First-principles data

crystal, space group, system, functional, calculated band gap [eV], observed
Cu2FeF6, "P2_1/c, #14", -, r2SCAN+U, 0.3, -
CsZnTlF4, "I4mm, #107", "ε_[001] = +3%, uniaxial", HSE, 5.4, -
GaB2N2P, I-4m2, -1% biaxial strain in the (110) plane, HSE, 1.8, -
Rb2PaBr2Cl4, "I4/mmm, #139", -, HSE, 3.3, -
Y7LuC3N, "R3m, #160", -, GGA-PBEsol, 0.0, -
K2NpPu2S6, "C2/m, #12", -, r2SCAN+rVV10, 0.6, -
MoO(P2O7), "Pnma, #62", -, HSE, 2.3, -
NiZr6N4, "Cmcm, #63", -, HSE, 0.0, -
BaBi2, "C2/m, #12", -, LDA, 0.0, -
Ga4CN2O, I-42m, -, r²SCAN, 2.0, -
V3PdCu, I4mm, "(110) surface, 6.4 Å film", HSEsol, 0.0, -
Hg2OCl, P2/c, -, r2SCAN+rVV10, 1.4, -
wurtzite MgTe, P63mc, -, HSE, 3.4, "band gap 3.49 eV (β, wurtzite, direct)"
HfRuRhZn, "Pmmm, #47", -, r²SCAN, 0.0, -
BaGaN, "Cmcm, #63", -, HSE, 0.0, -
ScSbS2, "C2/c, #15", -, HISS, 0.0, -
Ca2CrSiO7·3H2O, "R3, #146", -, HSE, 3.5, -
ordered BeS0.5Te0.5, "I-42d, #122", +1.2% isotropic strain within the (001) plane, HSE, 2.9, -
CrMnAs, "F-43m, #216", -, HSE, 0.0, -
Cs2CaCd2Se4, "C2/m, #12", -, GW (G0W0 from r2SCAN), 3.0, -
HfGeCl6, "P-31c, #163", -, HSE, 4.3, -
TaGeSb, -, "(100) film, about 7 Å thick (on the ordered crystal's own axes)", mBEEF, 0.0, -
orthorhombic SrPbO3, Pnma, -, HSE, 1.4, band gap 1.76 eV (optical)
Pd2CuIn, "Pmmn, #59", -, r²SCAN, 0.0, -
MoP2O7, "C2, #5", -, HSE, 1.9, -
CuHg12Cd11O24, "C2/m, #12", -, r2SCANh, 1.6, -
RbBrF, "I4/mmm, #139", -, HSE, 3.7, -
Ti3Si5C8, "P3m1, #156", "+2% biaxial strain parallel to (11-20), zero out-of-plane strain", r²SCAN, 0.9, -
(010) K2N2Cl surface, "C2/m, #12", 12.6 Å thick film, LDA, 0.0, -
LaYBi2, "R-3m, #166", "+1% biaxial strain parallel to (10-10), zero out-of-plane strain", HSE, 0.0, -
SrVSbO6, P-1, P-1 order with 33% unlike pairs, HSE, 4.1, -
WPd3, I4/mmm, +2% uniaxial strain along [110], GGA-PBEsol, 0.0, -